Calculations on Na3Sc2RuO6 (space group C2/m) with r2SCAN meta-GGA yield an electron effective mass along a direction 4° from [101] of 9.5 m₀, an electron m* (∥ b) of 27 m₀ and an electron effective mass along a direction 7° from [10$\bar{1}$] of 34 m₀.
With r2SCAN + spin-orbit coupling, we obtain for n-type conduction in PtTi$_{3}$S$_{8}$ (space group R$\bar{3}$m) (remark: The undoped crystal's own electrons and holes change the coefficient by 10 μV/K or more up to 10¹⁸ per cm³ at 300 K, up to 10¹⁹ at 600 K and up to 10²⁰ at 900 K, and the second set's often at heavier doping and lower temperature too. Those values, of which some even have their sign reversed, hang on the gap, and on giving electrons and holes the same relaxation time. r2SCAN usually makes a gap too narrow. HSE06 gives these bands a gap of 0.74 eV) a maximum power factor divided by relaxation time at 300 K of 22 ×10¹⁰ W/(m K² s), a maximum power factor divided by relaxation time at 600 K of 55 ×10¹⁰ W/(m K² s) and a maximum power factor divided by relaxation time at 900 K of 79 ×10¹⁰ W/(m K² s).
Calculations on Na4Np3TiS8 (space group R-3m) with r2SCAN meta-GGA yield a minimum Ti–S interatomic distance of 2.62 angstrom, a minimum Np–S interatomic distance of 2.78 angstrom and a minimum Na–S interatomic distance of 2.88 angstrom.
Calculations on Ag$_{6}$Zn$_{3}$F$_{14}$ (space group P3) with r2SCAN meta-GGA yield a volume of 13.3 A^3/atom.
Calculations on lambda-WFe$_{2}$ with r2SCAN meta-GGA yield an optical absorption per unit volume of a small spherical particle in water between 400 and 700 nm of 9.8 μm²/μm³ and an optical absorption per unit volume of a small spherical particle in water between 700 and 1350 nm of 3.6 μm²/μm³.
With r2SCAN meta-GGA, we obtain for Ca$_{4}$NiZn$_{3}$ (space group Pmm2) an elastic shear modulus of 16.9 GPa, a Young's modulus of 43.9 GPa, a Poisson ratio of 0.30, a mass per unit volume of 3.45 g/cm^3, a B of 36.3 GPa and an elastic anisotropy index Aᵁ of 0.80.
Calculations on CaNi$_{3}$Ge$_{2}$ (space group P6$_{3}$/mmc) with r2SCAN meta-GGA yield an elastic shear modulus of 41.9 GPa, a Young's modulus of 111 GPa, a Poisson ratio of 0.32, a mass per unit volume of 6.45 g/cm^3, a B of 99.6 GPa and an elastic anisotropy index Aᵁ of 0.71.
Calculations on TiNb$_{6}$Al (space group Amm2) with r2SCAN meta-GGA yield a mass per unit volume of 7.436 g/cm^3, a mean nearest-neighbour (NN) spacing of 2.811 angstrom, a lattice parameter a of 3.348 angstrom, a b-axis lattice constant of 9.141 angstrom, a lattice parameter c of 9.227 angstrom and a mean Al-site bond distance (CN = 14) of 3.048 angstrom.
With DFT-LDA, we obtain for Gd2S3-type scandium oxide a computed band-gap energy of 2.32 eV. Experimentally, Sc2O3 (Ia-3) has a band gap of 5.9 eV (single crystal).
With r2SCAN meta-GGA, we obtain for ZrTi$_{3}$Ni$_{12}$ (space group P4/mmm) a mean ε2 over 800–2500 nm (interband only, no Drude term) of 26.
Calculations on RaTa$_{2}$O$_{6}$ (space group Pbam) with HSE06 hybrid DFT yield a computed band-gap energy of 4.31 eV.
Calculations on the V$_\text{K}$ defect in K$_{2}$AgSbS$_{4}$ (space group Pnn2) (Wyckoff position 2b at (0, 0.5, 0.34), most favourable chemical potential limit for the defect) with r2SCAN+rVV10 with HSE06 band edges (remark: further charges may be stable) yield a formation energy (charge 0, Fermi level at VBM) of 1.14 eV and a formation energy (charge -1, Fermi level at VBM) of 1.39 eV.
Calculations on CuAu(101) on NbB(111) (CrB structure) with r2SCAN+rVV10 yield an interfacial work of separation of 3.16 J m⁻², a work of adhesion (limited to the metal's work of cohesion) of 2.81 J m⁻², a θ$_{c}$ of 0 deg and an interface spacing of 1.93 angstrom.
With SevenNet-0 (machine-learned potential), we obtain for Fe$_{4}$HfSi$_{3}$ (space group P4/mmm) an E$_{f}$ of -0.52 eV per atom.
With HSE06 hybrid DFT, we obtain for CsCe(SeO$_{4}$)$_{2}$ (space group P$\bar{3}$) a computed minimum vertical gap between the valence and conduction bands of 3.97 eV.
Calculations on Hf$_{4}$NiGe$_{4}$ (space group Pnma) with GGA-PBEsol yield a volume of 17.0 A^3/atom.
With r2SCAN meta-GGA, we obtain for Sc$_{4}$Rh$_{2}$PtAu (space group R$\bar{3}$m) a density of states at the Fermi energy of 0.53 per eV per atom.
Calculations on LaNb3O6 (space group P63/mcm) with HSE06 hybrid DFT yield an ε$_{s}$ of 13.6.
Calculations on Cu$_{2}$MgO$_{4}$ (space group I4$_{1}$/a) with r2SCAN meta-GGA yield a band-gap shift per unit pressure of 9.0 meV/GPa, a computed volumetric deformation potential of the energy gap of -1.29 eV, a computed volume deformation potential of the minimum direct band gap of -1.92 eV and a B of 144 GPa.
Calculations on Pb$_{2}$CoTeO$_{6}$ (space group R$\bar{3}$) (+1.2% strain applied along the [0001] axis) with PET-OMat-S (machine-learned potential) yield a volume of 13.4 A^3/atom. Measurements on unstrained Pb2CoTeO6 (Fm-3m) find a volume of 12.82 Å³/atom (diffraction).
With r2SCAN meta-GGA, we obtain for Hf$_{4}$RuCu (space group P4/mmm) a maximum ρλ over the transport axes of 30.5 ×10⁻¹⁶ Ω m².
Calculations on Zr-Ta-Si-O glass (cation ratio Zr:Ta:Si = 38:36:26) with r2SCAN with HSE06's shift (remark: a learned potential made the glass) yield a computed Tauc bandgap E$_{g}$ of 5.081 eV and an index of refraction at 633 nm of 1.939.
Calculations on GaAl$_{3}$As$_{4}$ (space group R3m) with GGA-PBEsol (remark: doubtful) yield an ε$_{s}$ of 12.6.
Calculations on Y$_{2}$ScZrO (space group P4/mmm) with r2SCAN meta-GGA yield an interband contribution to ε$_{2}$ at 3 eV of 9.7 and an interband contribution to ε$_{2}$ at 5 eV of 5.7.